Computed values

According to HSE06 with spin–orbit coupling, holes in RhAsS4 (space group C2/m) has a Seebeck coefficient at 600 K and a carrier concentration of 1e+18 cm⁻³ of 698 uV/K, a Seebeck coefficient at 600 K and a carrier concentration of 1e+19 cm⁻³ of 500 uV/K, a Seebeck coefficient at 600 K and a carrier concentration of 1e+20 cm⁻³ of 304 uV/K and a Seebeck coefficient at 600 K and a carrier concentration of 1e+21 cm⁻³ of 131 uV/K.

At the PET-OMAD-S (machine-learned potential) level, Sc6Sn2SiTe3 (space group C2/m) (at 2 GPa) shows a lowest ω_opt(Γ) (< 0 if imaginary) of 61.80 cm⁻¹.

According to r2SCAN+rVV10, YGaCl4 (space group C2/c) has an energy above the convex hull of 80 meV/atom, an energy of cohesion of 4.14 eV atom⁻¹ and a crystal density of 2.92 g/cm³.

According to HSE06, Fe_i diffusion in wurtzite BeO (q = 0, unpaired electrons: 2) (remark: this method missed its lab check) has an energy barrier for diffusion within the (0 0 1) plane of 0.65 eV.

According to r2SCAN, Cu2ZrSi (space group Cmcm) has an EFG Vzz (Cu) of -1.25 ×10²¹ V/m², an EFG asymmetry parameter η at the Cu site of 0.92, a size of the Cu NMR quadrupolar coupling CQ of 6.65 MHz, a highest nuclear quadrupole resonance frequency of copper of 3.76 MHz, an EFG Vzz (Zr) of -3.35 ×10²¹ V/m² and an EFG asymmetry parameter η at the Zr site of 0.86.

At the r2SCAN+rVV10 level, La8P3Te4Se (space group R-3m) shows an unscreened free-carrier plasma energy ħω_p of 2.78 eV, a smallest principal value of unscreened ħω_p of 2.12 eV, a first (lowest) plasmon energy of 1.59 eV, a width of the transparency window above the plasmon of 0.00 eV, a solar absorptance αs (opaque) of 62 % and a luminous transmittance T_lum for a 10 nm thin film of 69 %.

According to r2SCAN, Bi3Mg2Nb3O14 (space group R-3m) has a stiffness matrix element C11 of 275 GPa, a stiffness matrix element C12 of 103 GPa, a stiffness matrix element C13 of 110 GPa, a stiffness matrix element C33 of 240 GPa, a stiffness matrix element C44 of 86.0 GPa and a stiffness matrix element C14 of -1.9 GPa.

At the r2SCAN level, epsilon-TaN (space group P-62m) shows a shear modulus of 199 GPa, an E of 497 GPa, a Poisson's ratio σ of 0.25, a crystal density of 14.3 g/cm³, a bulk modulus under hydrostatic loading of 327 GPa and a universal anisotropy index A^U of 0.11. Experiment gives it a Young's modulus of 575.65 GPa (ε, 293 K), a density of 13800 kg/m³ (ε, hexagonal) and a bulk modulus of 288 GPa (powder, synchrotron X-ray diffraction in a diamond anvil cell).

According to HSE06, CsNa2Bi (space group Pmmn) (uniaxially strained by -1.5% along [010]) has a lowest ω_opt(Γ) (< 0 if imaginary) of 37.22 cm⁻¹.

According to r2SCAN, SrCa2Cu9 (space group R-3m) has a L* value of 82, a CIE 1976 a* coordinate of 4, a CIE 1976 b* coordinate of 6 and a CIELAB chroma C* of 8.

According to r2SCAN, La2NiTiS5 (space group Cmc21) has a N_5d(EF) of La in states/(eV·La atom) of 0.007, a N_4f(EF) of La in states/(eV·La atom) of 0.004, a N_3d(EF) of Ni in states/(eV·Ni atom) of 0.15, a N_3d(EF) of Ti in states/(eV·Ti atom) of 0.085 and a N_3p(EF) of S in states/(eV·S atom) of 0.013.

At the r2SCAN level, NiIrPt2 (space group R3m) shows an electronic DOS at the Fermi energy of 0.99 per eV per atom.